First-principles data

## perovskite ErCrO3, (100)-oriented surface, film 5.5 angstroms in thickness
PBEsol+DMFT results
remark: 4f levels left out
calculated band gap: 1.7 eV
lab value: bulk ErCrO3 (Pnma): band gap 3.28 eV (powder, UV-Vis diffuse reflectance)

## LaAgAuIn in F-43m
r²SCAN results
mean La Bader volume: 21.0 Å^3
mean Ag Bader volume: 22.6 Å^3
mean Au Bader volume: 26.6 Å^3
mean In Bader volume: 22.8 Å^3

## X2-Er2SiO5 in C2/c
r²SCAN results
highest polar longitudinal optical phonon frequency: 1058 1/cm

## Ba3TiO5 in I4/mcm
r²SCAN results
V_zz(Ti): -2.34 ×10²¹ V/m²
asymmetry parameter of the electric field gradient at Ti: 0.00
Ti NQCC (absolute value): 14.0 MHz
highest-frequency Ti NQR line: 3.00 MHz

## YZr2Zn3 in P4/mmm
r²SCAN results
average imaginary part of the interband relative permittivity (800–2500 nm): 26

## beta-Ga2O3
HSE06 results
calculated smallest valence-to-conduction band separation at the same k-point: 4.20 eV
lab value: smallest direct gap 4.9 eV (β, ARPES)

## La2O3 glass, silver interstitial (Ag_i)
HSE06 results
remark: this method failed its lab check; a learned potential made the glass
site-to-site standard deviation of the ε(+3/+2) transition level relative to the valence band maximum: 0.58 eV
site-to-site standard deviation of the ε(+2/+1) transition level relative to the valence band maximum: 0.34 eV
site-to-site standard deviation of the ε(+1/0) transition level relative to the valence band maximum: 0.26 eV
site-to-site standard deviation of the ε(0/-1) transition level relative to the valence band maximum: 0.16 eV
site-to-site standard deviation of the ε(+3/+1) transition level relative to the valence band maximum: 0.22 eV
site-to-site standard deviation of the ε(+1/-1) transition level relative to the valence band maximum: 0.20 eV

## In5Se in C2/m
r²SCAN results
optical reflectivity R at 450 nm: 69 %
optical reflectivity R at 550 nm: 70 %
optical reflectivity R at 633 nm: 69 %
optical reflectivity R at 650 nm: 70 %

## SrCaNi in P21/m
r²SCAN+rVV10 results
incompressibility K: 10.2 GPa

## C15H10N2S in P-1
HSE06 results
calculated band gap: 3.4 eV

## KNbO(SeO3)2 in Cmc21
HSE06 results
calculated smallest valence-to-conduction band separation at the same k-point: 4.42 eV
calculated band-gap energy (incl. SOC): 4.38 eV

## Fe3GaAl in R-3m
SOGGA results
N(E) within ~0.4 eV of E_F: 0.743 states/eV per atom
spin polarization around the Fermi energy: -25.19 %
maximum spin magnetic moment on a single atom: 1.845 μ_B